MgPd12Pt3 [P4/mmm] | r2SCAN meta-GGA | plasma frequency: 4.37 eV | rms Fermi velocity: 2.76 ×10⁵ m/s | resistivity times mean free path: 9.40 ×10⁻¹⁶ Ω m² | lowest plasma frequency: 3.42 eV | highest plasma frequency: 4.78 eV | resistivity times mean free path along best axis: 7.98 ×10⁻¹⁶ Ω m²
Ba2Cd2Sb3 [C2/m] | r2SCAN+rVV10 | energy above hull: 0.0 meV/atom | cohesive energy: 3.08 eV/atom | density: 6.07 g/cm³ | formation energy with spin-orbit coupling: -0.869 eV/atom
rhombohedral aluminum trifluoride | r2SCAN meta-GGA | mean electronic permittivity: 1.90 | mean static permittivity: 4.6 | mean polar phonon: 82 meV | mean phonon: 49 meV; vs measured: static permittivity 6
C8H12O4S [P2_1] | r2SCAN+rVV10 | nearest neighbours (C–H): 1.09 Å | nearest neighbours (C–O): 1.21 Å | nearest neighbours (C–S): 1.80 Å
K2Sn2Se5 [C2/c], calculated at 300 K | r2SCAN+rVV10 | lattice thermal conductivity (a): 0.68 W/(m K) | lattice thermal conductivity (b): 0.47 W/(m K) | lattice thermal conductivity (c): 0.79 W/(m K)
Li5CeTe4 [Immm] | r2SCAN+rVV10 | sizes of spin moments (with spin-orbit coupling, Ce): 1.03 μB
chalcopyrite ZnGeP2 [I-42d] | DD-RSH-CAM with spin-orbit coupling | computed excess of the least direct gap over the band gap by DD-RSH-CAM: 0.12 eV
ZrNb2As [Cmcm] | r2SCAN meta-GGA | permittivity at 633 nm (ε1): 5.7 | permittivity at 633 nm (ε2): 22
LaHI2 [R3m] | HSE06+D3 | lowest optical phonon at the zone centre (negative if imaginary): 71.33 cm⁻¹
ordered Sr0.5Ca1.5Ge [Pmc2_1], (110) surface plane, 12.8 Å thick | DFT (PBEsol) | surface ionization energy: 2.46 eV
K3AcPu2O9 [C2] | r2SCAN+U | formation energy: -2.66 eV/atom
ThMg15 [P-6m2] | BEEF-vdW | density: 2.54 g/cm³ | energy above competing phases: 45 meV/atom | states at Fermi level: 0.45 per eV per atom
lanthanum aluminum germanide [I4_1md], p-type transport | r2SCAN + spin-orbit coupling (remark: The undoped crystal's own electrons and holes change the coefficient by 10 μV/K or more up to 10²⁰ per cm³ at 300 K, up to 10²¹ at 600 K and up to 10²¹ at 900 K, and the second set's often at heavier doping and lower temperature too. Those values, of which some even have their sign reversed, hang on the overlap, and on giving electrons and holes the same relaxation time. r2SCAN can close a real gap. HSE06 gives these bands no gap) | Seebeck coefficient at 300 K (doping 1e+18 per cm³): -7 μV/K | Seebeck coefficient at 300 K (doping 1e+19 per cm³): -5 μV/K | Seebeck coefficient at 300 K (doping 1e+20 per cm³): 21 μV/K | Seebeck coefficient at 300 K (doping 1e+21 per cm³): 43 μV/K
melt-quenched amorphous Mg14.29Al28.57O57.14, substitutional N impurity at the O site | HSE06 hybrid DFT (remark: this method failed its lab check; a learned potential made the glass) | standard deviation over sites of the transition level above valence band (+1/0): 0.33 eV | standard deviation over sites of the transition level above valence band (0/-1): 0.41 eV | standard deviation over sites of the transition level above valence band (+1/-1): 0.31 eV
ScGaInBN4 [Pm] | r2SCAN meta-GGA | computed band gap: 1.67 eV
Zr6AuBi [Pm-3], (100) surface plane, terminated by Zr over Zr2Au and, on the other side, terminated by Zr2Bi over Zr | r2SCAN meta-GGA | mean surface energy: 1.58 J/m² | mean tensile surface stress averaged over directions: 1.9 N/m
SrAg2TiS4 [I222], (001) surface plane, terminated by Ag over 2 S, from the bulk band edges | r2SCAN meta-GGA | surface ionization energy: 4.81 eV
melt-quenched amorphous 74.9ZnO–22.6SnO2–2.6In2O3 (mol%) | r2SCAN+rVV10 (remark: a learned potential made the glass) | mean Born charge (In): 3.18 e | mean Born charge (O): -2.07 e | mean Born charge (Sn): 3.92 e | mean Born charge (Zn): 2.13 e
CaCu4Au [F-43m] | r2SCAN meta-GGA | permittivity at 633 nm (ε1): -6.8 | permittivity at 633 nm (ε2): 15
Ni5SnAs2 [Immm] | r2SCAN meta-GGA | bulk modulus: 162 GPa
C [Fd-3m], Al on C's site next to Mg on C's site | r2SCAN meta-GGA | transition level above valence band (+1/0): 0.33 eV | transition level above valence band (0/-1): 1.15 eV
a-Co65B25Fe5P5 | r2SCAN meta-GGA (remark: a learned potential made the glass) | density: 7.949 g/cm³ | mean coordination: 11.865 | mean bond length: 2.369 Å | formation energy: -0.043 eV/atom
strontium nitride bromide [R-3m] | rev-vdW-DF2 | volume: 24.7 Å³/atom; vs measured: volume 24.37 Å³/atom (diffraction)
Ta2Ru5B2P [P4/mbm] | r2SCAN meta-GGA (remark: metallic, and in good metals electrons carry most of the heat) | bulk over shear modulus: 1.95 | longitudinal sound speed: 6.47 km/s | transverse sound speed: 3.57 km/s | mean sound speed: 3.98 km/s | Debye temperature: 512 K | minimum lattice thermal conductivity: 1.4 W/(m K)
C7H9NO4S [P-1] | r2SCAN+rVV10 shifted to the HSE06 gap | refractive index at long wavelengths: 1.75 | electronic permittivity: 3.08 | refractive index at 589 nm: 1.79 | birefringence at long wavelengths: 0.305 | birefringence at 589 nm: 0.346 | Abbe number: 27
NbAl12 [Im-3] | r2SCAN meta-GGA | elastic constant (C11): 131 GPa | elastic constant (C12): 58.2 GPa | elastic constant (C44): 22.5 GPa
Ge2WF8 [P-1] | r2SCAN+U+rVV10 | energy above hull: 37 meV/atom | density: 4.90 g/cm³
BaOs2F12 [P-1] | r2SCAN+rVV10 | net magnetic moment: 0.00 μB/atom
BaAgAlF6 [P312], electrons in the conduction band | r2SCAN + spin-orbit coupling | Seebeck coefficient at 600 K (doping 1e+18 per cm³): -523 μV/K | Seebeck coefficient at 600 K (doping 1e+19 per cm³): -326 μV/K | Seebeck coefficient at 600 K (doping 1e+20 per cm³): -146 μV/K
CeHCl2 [P6_3/mmc] | r2SCAN+rVV10 | density: 4.02 g/cm³
Rb2K2OsO4 [C2/m] | r2SCAN meta-GGA | energy above hull: 3 meV/atom | cohesive energy: 3.96 eV/atom | density: 4.63 g/cm³ | formation energy with spin-orbit coupling: -1.439 eV/atom
NiTcSb2O6 [C2/c] | r2SCAN+U | shear modulus: 56 GPa | Young's modulus: 140 GPa